DFT results

Compound	Symmetry	System	Functional	Remark	Result	lab value
NiTiCl6	R3	sheet, 2 layers	LDA	-	surface electron affinity 5.98 eV	-
ZnZrN2	Pna21	-	r2SCAN	-	net moment 0.00 μB per atom	-
CsSnP	#129	-	HSE06	-	calculated band gap 1.12 eV	-
ZrWN	P3m1	-	PBEsol	doubtful	resistivity at 300 K 18.9 μΩ cm	-
otavite (cadmium carbonate)	-	[0001] axis strained by +1.5%, remaining dimensions unchanged	optB88-vdW	-	calculated smallest direct gap 3.631 eV	-
HAlO2	Pmn21	-	HSE06	-	calculated band gap 8.02 eV	-
KCuMnS2	#119	-	optB86b-vdW+U	-	largest spin moment on one atom 4.463 μB	-
Sn3SSe5	#146	atomically thin sheet, 1-layer	PBE+D3(BJ)	-	cleavage energy 0.35 J/m²	-
RbCrO2	#166	-	r2SCAN+rVV10	-	net moment 0.00 μB per atom	-
LaMgPbSb	#129	-	r2SCAN	-	net moment 0.00 μB per atom	-
RbSb	P212121	-	HSEsol	-	calculated least direct gap 1.10 eV; calculated band gap with spin-orbit coupling 1.06 eV; density 4.12 g/cm³; energy above competing phases -50 meV/atom	band gap = 0.88 eV, density = 4.08 g/cm³ (X-ray)
GeBi2Se2Te2	#160	atomically thin sheet, 1-layer	LDA	-	cleavage energy 0.31 J/m²	-
Pr4Zn2P2O5	#64	-	HSE06	4f levels left out	calculated band gap 1.64 eV	-
Ba2YAlPo5	#36	-	r2SCAN	-	energy of formation -1.34 eV per atom	-
KLiBeF4	#173	-	HSE06	-	calculated least direct gap 9.37 eV	-
bcc Fe	Im-3m	(001) surface, 18.4 Å film	LDA	-	density of states within about 0.2 eV of the Fermi level 1.234 states/eV per atom; spin polarisation near the Fermi level 8.20 %; largest spin moment on one atom 2.828 μB	-
Li2YIn	#225	-	a learned potential, quasi-harmonic to first order, on a structure that the potential relaxed and DFT didn't	-	mean linear thermal expansion at 300 K by a learned potential 20.2 10⁻⁶/K; mean Grüneisen parameter at 300 K by a learned potential 1.46; thermal pressure coefficient at 300 K by a learned potential 2.71 MPa/K; thermal expansion along a at 300 K by a learned potential 20.2 10⁻⁶/K; thermal expansion along b at 300 K by a learned potential 20.2 10⁻⁶/K; thermal expansion along c at 300 K by a learned potential 20.2 10⁻⁶/K	-
Cs2PbSnI6	#225	-	r2SCAN+rVV10	-	volume 48.0 Å³ per atom	-
Na2PtH4	I4/mmm	-1% biaxial strain in the (001) plane	PBEsol	-	bulk modulus 27 GPa	-
KYS2	#166	-	r2SCAN	-	hole mass (harmonic mean over directions) 0.602 m_e	-
Cs2AgCeBr6	#225	-	r2SCAN	-	density 4.38 g/cm³; energy above competing phases 4 meV/atom; cohesive energy 3.45 eV/atom	-
AgYTe2	#113	-	r2SCAN	without LO-TO splitting	top optical phonon 158 cm⁻¹	-
B3 aluminum antimonide	-	-	PBE+SOC	-	volume 30.3 Å³ per atom	volume = 28.86 Å³/atom (diffraction)
Lu2O3	Pmma	-	PBE	-	density 9.22 g/cm³; energy above competing phases 105 meV/atom; cohesive energy 6.96 eV/atom	Lu2O3 (bcc, Ia-3): density = 9.42 g/cm³